First-principles data

r²SCAN+U gives LaCu3Cr4O12 (space group Im-3) a largest on-site spin moment (sphere-integrated) of 2.22 Bohr magnetons and an energy of the lowest competing magnetic order relative to the lowest altermagnetic order of -41 meV per magnetic atom. Measurements on it find an ordered moment of 1.6 μB (for Cr, 5 K, neutron powder diffraction).

HSE06 with spin–orbit coupling predicts that the Sn0.0625Ge0.9375/Ge0.5625Si0.4375 heterojunction on a (001) Si0.75Ge0.25 substrate has an E_c(Ge0.5625Si0.4375) - E_c(Sn0.0625Ge0.9375) of -0.150 eV, an E_v(Sn0.0625Ge0.9375) - E_v(Ge0.5625Si0.4375) of 0.603 eV, a computed bandgap of Sn0.0625Ge0.9375 of 0.401 eV and a computed bandgap of Ge0.5625Si0.4375 of 0.854 eV.

r²SCAN+rVV10 predicts that NaDy2TaO6 (space group R3) (remark: 4f levels left out) has a computed VBM–CBM gap of 4.44 eV.

r2SCAN meta-GGA gives Sn-119 Mossbauer data on HfNi6Sn (space group P4/mmm) a Sn isomer shift relative to CaSnO3 or SnO2 of 1.38 mm/s, a Mössbauer quadrupole splitting of tin of -0.06 mm/s, an electric field gradient V_zz at Sn of 0.72 ×10²¹ V/m² and a η of the EFG at Sn of 0.00.

r²SCAN+U predicts that NiCr2GeO6 (space group R3) has a slope of E_g versus pressure of 14.0 meV/GPa, a computed volume deformation potential of the band gap a_V of -3.17 eV, a computed change in the smallest direct energy gap per unit volumetric strain of -3.17 eV, a d(log moment)/d(log volume) of 0.23 and a B of 226 GPa.

r²SCAN+rVV10 predicts that amorphous Si47Al32B21 oxynitride with 5% N (remark: a learned potential made the glass) has a volumetric mass density of 2.408 g cm⁻³, a Young's modulus (Y) of 76.841 GPa, a ⟨CN_cation⟩ of 3.870, an average bond length of 1.643 angstrom and an energy of formation from the elements of -2.809 eV per atom.

HSE06 with spin–orbit coupling predicts that Pb3O4 (space group Pbam) has an intrinsic electrical conductivity divided by the relaxation time at 900 K of 5.7e-05 ×10¹⁸ per Ω m s.

r2SCAN meta-GGA predicts that Li2HgGeS2Se2 (space group Fmm2) (fixed Li2HgSiS2Se2 cell) has an elastic Debye temperature θ_D of 226.1 K.

r2SCAN meta-GGA gives NbRh3 (space group Pm-3m) a plasma energy ħω_p of 5.8 eV, an RMS Fermi speed of 0.61 ×10⁶ m/s, an electron–phonon coupling-weighted log-average phonon energy ħω_log of 21 meV, a coupling-weighted RMS phonon energy of 22 meV, an EPC constant λ × second moment of the phonon energy ⟨ω²⟩ of 120 meV² and a phonon energy at 50% of the integrated e-ph coupling strength λ of 22 meV.

r2SCAN meta-GGA predicts that KCaCuF6 (space group Imma) has a magnetic moment per atom of 0.00 μB per atom.

r²SCAN+rVV10 predicts that MgHg4S5 (space group P3m1) has a bulk modulus B_0 of 61 GPa.

vdW-DF2 predicts that RbBaSrTlI6 (space group R3) has a formation enthalpy of -1.82 eV per atom.

HSE06 hybrid DFT gives K3GeSe3 (space group C2/m) a computed VBM–CBM gap of 2.85 eV.

HSE06 hybrid DFT predicts that Cs2U3MoO12 (space group R-3m) has a computed E_g^dir of 1.45 eV.

r2SCAN meta-GGA predicts that Ba2MnS3F2 (space group Pnma) has a formation enthalpy of -2.42 eV per atom.

HSE06 hybrid DFT predicts that LaAuGa2 (space group R-3m) has a volume per atom of 22.3 Å³/atom.